Crystal  Symmetry  Case  Functional  Remark  Result  measured
Cs2BiF6  Fm-3m  -  r2SCAN  -  atomic volume 22.6 Å³ per atom  -
WSi3C4  P3m1  -  PET-OMAD-S (machine-learned potential)  -  elastic stiffness c44 76.89 GPa; Hill-averaged Poisson ratio 0.284; longitudinal sound velocity vl (polycrystalline) 7.835 km s⁻¹; transverse acoustic velocity vT in polycrystalline form 4.305 km s⁻¹; θD from the mean sound velocity 643.8 K  -
BaAlGeH  P3m1  -  r2SCAN  -  mass density 4.59 g/cc; energy relative to competing phases -92 meV/atom; cohesive energy of the solid 3.60 eV/atom  -
NaTl3  Fm-3m  -  r2SCAN  -  theoretical VBM–CBM gap 0.00 eV  -
Lu3TaO7  C222_1  -  the Bethe-Salpeter equation (on r2SCAN's bands)  -  BSE binding energy of the lowest singlet exciton 0.670 eV; energy separation from S1 to the first bright excitonic state 218 meV; energy of the first non-dark singlet exciton relative to the lowest singlet 218 meV; total oscillator strength f_tot of the first bright exciton 0.28 per nm³; oscillator strength of the first bright exciton along its strongest polarization direction 0.8 per nm³; singlet–triplet energy gap ΔEST 61.7 meV  -
MgGe(BO3)2  P-31c  -  G0W0 from r2SCAN, before the exciton  -  theoretical Eg (G0W0, no excitonic correction) 7.16 eV  -
wurtzite GaN  P6_3mc  -  r2SCAN+rVV10  without LO-TO splitting  maximum zone-center phonon frequency (no LO-TO splitting) 701 1/cm  highest zone-centre phonon 692 cm⁻¹ (300 K, inelastic x-ray scattering)
MgGa2Se4  I-4  -  r2SCAN+D3  -  magnetic moment 0.00 μB per atom  -
SiHTe  R-3  -  r2SCAN  -  heat of formation -0.04 eV/atom  -
Ag3AsI6  C2/m  -  at 0 K, the Pockels tensor  -  largest clamped electro-optic coefficient 0.00 pm/V; best-direction ratio of clamped n³r to the dielectric constant along the field 0.00 pm/V; highest clamped EO figure of merit n³r 0.00 pm/V  -
BaCoTeO6  C2/c  -  r2SCAN+U  -  atomic volume 14.4 Å³ per atom  -
SnNb2O6  R3m  -  HSE06  -  theoretical Eg^dir 3.03 eV  -
Ba2Ca(BO3)2  R-3m  -  r2SCAN  -  mass density 4.72 g/cc; energy relative to competing phases 5 meV/atom; cohesive energy of the solid 6.33 eV/atom  -
Li2BeGeO4  Pc  -  HSE06  -  theoretical Eg^dir 6.63 eV  -
ZrHf3C4  Pmmm  -  r2SCAN  -  near-Fermi-level density of states (DOS, window half-width ≈ 0.2 eV) 0.121 states/eV per atom  -
SbHCO  Pmn2_1  -  r2SCAN  -  mass density 5.10 g/cc; energy relative to competing phases 774 meV/atom; cohesive energy of the solid 3.73 eV/atom  -
Sr2IrAl  P-6m2  -  r2SCAN  -  atomic volume 34.3 Å³ per atom  -
Pd3IrTe4  P-3m1  -  r2SCAN  -  atomic volume 21.5 Å³ per atom  -
NaCuTe  P4/nmm  -  r2SCAN+rVV10  -  mass density 5.37 g/cc; energy relative to competing phases 30 meV/atom; cohesive energy of the solid 3.16 eV/atom  -
K3Au4  R-3m  -  r2SCAN  -  atomic volume 29.5 Å³ per atom  -
Y2AsPO8  I-4m2  -  HSE06@PBE  -  theoretical VBM–CBM gap 6.31 eV  -
Rb2AgFeCl6  Fm-3m  -  r2SCAN+U  -  mass density 3.47 g/cc; energy relative to competing phases -22 meV/atom  -
Ba2CdAs2  Ibam  -  r2SCAN  -  heat of formation -1.12 eV/atom  -
MoOCl4  I4  -  r2SCAN+D4  -  magnetic moment 0.00 μB per atom  -
CaHf(NH2)6  P-1  -  r2SCAN+rVV10  -  heat of formation -0.63 eV/atom  -
Cu2Mg3S4  P-43m  -  r2SCAN  -  mass density 3.07 g/cc; energy relative to competing phases 120 meV/atom; cohesive energy of the solid 3.82 eV/atom  -
RbZn2As2H  I4mm  -  r2SCAN  -  heat of formation -0.34 eV/atom  -
Cs3Au3Sb2  R-3m  -  r2SCAN  -  mass density 6.80 g/cc; energy relative to competing phases -40 meV/atom; cohesive energy of the solid 2.76 eV/atom  -
ScTiN2  P4/mmm  -  SCAN  -  near-Fermi-level density of states (DOS, window half-width ≈ 0.4 eV) 0.276 states/eV per atom; ΔE_mix vs. Fm-3m TiN and Fm-3m ScN 35.35 meV/atom  -
CsBeCl3  Pm-3m  -  r2SCAN  -  mass density 3.69 g/cc; energy relative to competing phases 395 meV/atom; cohesive energy of the solid 3.27 eV/atom  -
MgHf5OsRh4  R3m  -  PBE  -  mass density 13.06 g/cc; energy relative to competing phases 74 meV/atom; cohesive energy of the solid 6.58 eV/atom; electronic density of states at the Fermi level N(EF) 0.73 per eV per atom  -
Ni3V2O8  R-3m  element: Ni  PET-OMat, harmonic (on a structure that the potential relaxed and DFT didn't)  -  wavenumber of the lowest-lying q = 0 optical phonon computed with an ML potential (negative for an unstable mode) 144 1/cm; MLIP highest zone-center phonon frequency without the non-analytical correction 821 1/cm; lowest vibrational wavenumber among modes that double the unit cell (machine-learned force field, negative when imaginary) 87 1/cm; imaginary soft-mode frequency from an ML potential (most negative value, 0 if none) 0 1/cm; phonon ω_max (MLIP) 890 1/cm; first moment of the normalised phonon DOS from a machine-learned potential 379 1/cm  Ni3V2O8 (orthorhombic Kagome-staircase, Cmce): highest zone-centre phonon 885 cm⁻¹ (powder, 300 K, FTIR transmission)